Simulation summary

Q: What does r2SCAN+rVV10 give for N2S3O in Cc?
A: The volume is 18 Å^3/atom.

Task: estimate the HSE06 result for α-cristobalite SiO2 in P41212.
Answer: volume 15 Å^3/atom
Measurements on it find a volume of 14.27 Å³/atom (296 K, diffraction).